| Crystal | Symmetry | Case | experiment | Method | Remark | Result |
|---|---|---|---|---|---|---|
| WOBr3 | C2/m | - | - | r2SCAN, of the electrons alone, at long wavelengths | - | refractive index 2.370; double refraction 0.572 |
| CaPd$_{3}$ | Pm$\bar{3}$m | - | - | r²SCAN | - | net spin moment 0.00 Bohr magnetons per atom |
| Sn$_{3}$Se$_{2}$S | P2$_{1}$/m | - | - | r²SCAN | - | highest hole effective mass in any crystal direction 1.73 m_e; separation ΔE between the top valence band and the next lower band at the hole band edge 0.74 eV; closest approach in energy of the next band to the lowest conduction band in the vicinity of the CBM 0.21 eV; minimum splitting between the top two valence bands near the VBM 0.51 eV; minimum in-plane hole effective mass (r2SCAN) 0.08 m_e; r2SCAN in-plane hole effective mass anisotropy ratio (max/min) 17.2 |
| Zn$_{6}$SeS$_{2}$Te$_{3}$ | P31m | +0.8% biaxial strain in the (0001) plane | - | HSE06@PBE | - | calculated band gap 1.19 eV |
| γ-molybdenum monocarbide | P$\bar{6}$m2 | - | density 8.65 g/cm³ (γ, hexagonal) | r²SCAN | - | density 8.67 g/cm³; energy relative to competing phases -59 meV/atom; cohesive energy 6.78 eV atom⁻¹; DOS(E$_{F}$) 0.19 per eV per atom |
| Ge$_{2}$CO$_{2}$ | I$\bar{4}$m2 | -3% biaxial strain in the (001) plane | - | PBE+D3(BJ) | - | lowest ω$_{opt}$(Γ) (< 0 if imaginary) 165.3 cm^-1; ε$_{∞}$ (isotropic average) 4.694; mean long-wavelength refractive index 2.167 |
| Pd$_{2}$GeSi (100) surface | P2$_{1}$ | 4.9 Å film | - | PBEsol | - | γ$_{surf}$ 0.78 J/m^2 |
| RaVHO$_{2}$ | P4/mmm | u: 7.5, double counting: following, kelvin: 600 | - | PBEsol+DMFT at 600 K with U = 7.5 eV | - | magnetic-ion character at the poorer band edge in DMFT, set to 0 if gapless or if a wide band determines the gap 84 % |
| Be9Al2P8 | P-4 | - | - | r²SCAN | - | density 2.28 g/cm³; energy relative to competing phases 30 meV/atom; cohesive energy 3.99 eV atom⁻¹ |
| SbAsS$_{3}$ | Pna2$_{1}$ | - | - | at 0 K, r2SCAN+D4 | - | largest clamped electro-optic coefficient 10.44 pm/V; maximum clamped electro-optic figure of merit n³r 183.5 pm/V; maximum clamped n³r/ε (ε along the applied field) 17.01 pm/V |
| LiPd$_{2}$Sn | Fm$\bar{3}$m | - | - | PET-OMAD-S (machine-learned potential) | - | isotropic shear modulus μ (Hill approximation) 17.28 GPa; polycrystalline Young's modulus (Hill) 49.37 GPa; C11 116.2 GPa; C12 115.9 GPa; C44 56.78 GPa; polycrystalline Poisson's ratio ν (Hill average) 0.429 |
| Fr$_{2}$Sr$_{2}$BiAs | P2$_{1}$/m | - | - | r2SCAN+rVV10 | - | density 5.96 g/cm³; energy relative to competing phases 33 meV/atom |
| Be$_{4}$Te$_{3}$Se | P$\bar{4}$3m | - | - | PBEsol | - | density 4.979 g/cm³; average nearest-neighbor distance 2.329 Å; a-axis length 5.496 Å; mean bond length at the Te site for 4-fold coordination 2.416 Å; mean bond length at the Se site for 4-fold coordination 2.277 Å |
| osmium diselenide | Pa$\bar{3}$ | - | - | r²SCAN | doubtful | electronic density of states near the Fermi level (within about 0.4 eV) 0.056 states/eV per atom |
| Y$_{5}$GaAl$_{2}$Si$_{7}$ | P$\bar{6}$m2 | - | - | r2SCAN with the coupling to phonons | - | Sommerfeld constant γ from r2SCAN 24.41 mJ/(mol K²) |
| KCuI$_{3}$ | C2/m | - | - | r²SCAN | - | net spin moment 0.00 Bohr magnetons per atom |
| RbAl3Te5 | Cm | - | - | HSE06 | - | calculated minimum direct energy gap 1.69 eV |
| zinc-blende GaP | F-43m | - | highest zone-centre phonon 364.8 cm⁻¹ (far-infrared ellipsometry) | PBEsol | without LO-TO splitting | maximum zone-center phonon frequency (no LO-TO splitting) 357 cm^-1 |
| B2 TiRe | - | - | - | PET-OMAD-S (machine-learned potential) | - | bulk modulus B$_{0}$ 221 GPa |
| Mg$_{4}$B$_{6}$O$_{13}$ | I$\bar{4}$3m | - | - | r²SCAN | - | density 2.94 g/cm³; energy relative to competing phases 19 meV/atom; cohesive energy 6.29 eV atom⁻¹ |
| BaSrMn2O6 | P63/mmc | - | - | PBEsol+DMFT at 600 K | - | magnetic-ion character at the poorer band edge in DMFT, set to 0 if gapless or if a wide band determines the gap 63 %; average long-lived magnetic moment of the Mn atoms from DMFT 2.9 Bohr magnetons |
| sodium lanthanum sulfide | P6$_{3}$/mmc | - | - | r²SCAN | - | net spin moment 0.00 Bohr magnetons per atom |
| Cs$_{6}$Ni$_{2}$O$_{7}$ | P$\bar{1}$ | - | - | r2SCAN+rVV10 | - | volume 22.2 Å³ per atom |
| YGaN$_{2}$ | P3m1 | - | - | PBEsol | - | isotropic shear modulus μ (Hill approximation) 37.25 GPa; polycrystalline Young's modulus (Hill) 102.0 GPa; C11 188.1 GPa; C12 91.76 GPa; C13 106.7 GPa |
| rubidium hydrosulfide | P4/nmm | - | - | r²SCAN | - | net spin moment 0.00 Bohr magnetons per atom |
| CsTl$_{4}$I$_{5}$ | C2/m | - | - | PBE | - | calculated minimum direct energy gap 2.71 eV |
| B2 YAu | Pm$\bar{3}$m | - | volume 22.54 Å³/atom (diffraction) | PBEsol | - | volume 22.4 Å³ per atom |
| MgAg2In | Fm-3m | - | - | PBE | - | density 7.60 g/cm³; energy relative to competing phases -5 meV/atom; cohesive energy 2.38 eV atom⁻¹; DOS(E$_{F}$) 0.21 per eV per atom |
| CaPtSi | P$\bar{6}$m2 | - | - | PBEsol | - | net spin moment 0.00 Bohr magnetons per atom |
| antiperovskite FeCo$_{3}$N | - | - | - | r²SCAN | - | density 7.98 g/cm³; energy relative to competing phases 84 meV/atom; cohesive energy 4.73 eV atom⁻¹; DOS(E$_{F}$) 0.65 per eV per atom |
| NaCl-type cesium bromide | - | no spin | CsBr (CsCl structure, Pm-3m): density 4.456 g/cm³; CsBr (Pm-3m): cohesive energy 3.077 eV per atom | r²SCAN | - | density 3.61 g/cm³; cohesive energy 3.03 eV atom⁻¹ |
| AcPt$_{2}$Si | Cmcm | - | - | r²SCAN | - | density 12.69 g/cm³; energy relative to competing phases -43 meV/atom; cohesive energy 6.09 eV atom⁻¹; DOS(E$_{F}$) 0.47 per eV per atom |